{"compound": "KGeI₃", "space_group": "Pna2₁, no. 33", "method": "r²SCAN+rVV10", "computed bandgap energy [eV]": 1.80}
{"compound": "Zn₁₀Cs₂P₃I₁₃", "space_group": "Cm, no. 8", "method": "r²SCAN+rVV10", "mass per unit volume [g/cm^3]": 4.79, "signed distance to the hull of all other phases (positive above) [meV per atom]": 3, "atomization energy per atom [eV/atom]": 2.45}
{"compound": "fluorite-type LuH2", "space_group": "Fm-3m", "system": "+2.25% biaxial strain in the (001) plane, other dimensions held", "method": "vdW-DF-cx", "remark": "without LO-TO splitting", "highest phonon wavenumber at q = 0 (without LO–TO splitting) [cm⁻¹]": 1174, "experiment": "unstrained LuH2 (Fm-3m): highest zone-centre phonon = 1200 cm⁻¹ (powder, Raman spectroscopy)"}
{"compound": "ZnAg₄Tm", "space_group": "R3m, no. 160", "method": "r²SCAN", "mass per unit volume [g/cm^3]": 10.07, "density of states at the Fermi level [per eV per atom]": 0.376}
{"compound": "ReCl₄", "space_group": "C2, no. 5", "method": "r²SCAN+rVV10", "maximal altermagnetic spin-splitting energy [eV]": 0.20, "average altermagnetic (AM) splitting of opposite-spin bands [eV]": 0.043, "energy of the lowest non-altermagnetic order relative to the lowest altermagnetic order [meV per magnetic atom]": 0.0}
{"compound": "ZnGaSbTe", "space_group": "R3m", "method": "r²SCAN+rVV10", "mass per unit volume [g/cm^3]": 5.54, "atomization energy per atom [eV/atom]": 2.71, "density of states at the Fermi level [per eV per atom]": 0.107}
{"compound": "Li2ZnSnS4", "space_group": "Pc", "method": "r²SCANh", "volume [Å^3/atom]": 21.4}
{"compound": "IrTcTaSc", "space_group": "Pmma, no. 51", "method": "r²SCAN", "mass per unit volume [g/cm^3]": 13.18, "atomization energy per atom [eV/atom]": 7.13, "density of states at the Fermi level [per eV per atom]": 0.241}
{"compound": "pyrargyrite (Ag3SbS3)", "space_group": "R3c", "method": "an independent-particle absorption spectrum (r²SCAN, shifted to HSE06's gap)", "ε∞ (IPA)": 7.61, "Δn(ω→0) in the IPA": 0.136, "static refractive index in the independent-particle approximation": 2.76, "difference in optical absorption threshold between polarizations [eV]": 0.32, "computed absorption onset offset E_onset − Eg [eV]": 0.85, "experiment": "size of the birefringence = 0.2 (pyrargyrite, single crystal, at 589 nm), refractive index = 3.1 (pyrargyrite, at 589 nm)"}
{"compound": "BeKB₃C₂", "space_group": "P2₁2₁2₁, no. 19", "method": "r²SCAN+rVV10", "mass per unit volume [g/cm^3]": 2.44, "signed distance to the hull of all other phases (positive above) [meV per atom]": 231, "atomization energy per atom [eV/atom]": 5.56}
{"compound": "Au₄Gd₃Ge₄", "space_group": "Immm, no. 71", "method": "r²SCAN", "maximum atomic magnetic moment μ_max [Bohr magnetons]": 7.13, "net magnetization [T]": 0.38, "magnitude of the spin polarisation of the Fermi-level density of states [%]": 7, "energy gain of the FM state over the most stable alternative spin configuration [meV per magnetic atom]": 0.0}
{"compound": "sphalerite ZnTe", "system": "ε_biax = -2.4% in the (001) plane", "method": "LAK", "volume [Å^3/atom]": 29.4, "experiment": "unstrained ZnTe (F-43m): volume = 28.22 Å³/atom (diffraction)"}